In experiments on TbVO4 (I41/amd), the volume is 13.58 Å³/atom (diffraction). We ran PBE0 on TbVO4 in I41/amd and found that its volume is 13.4 Å³/atom.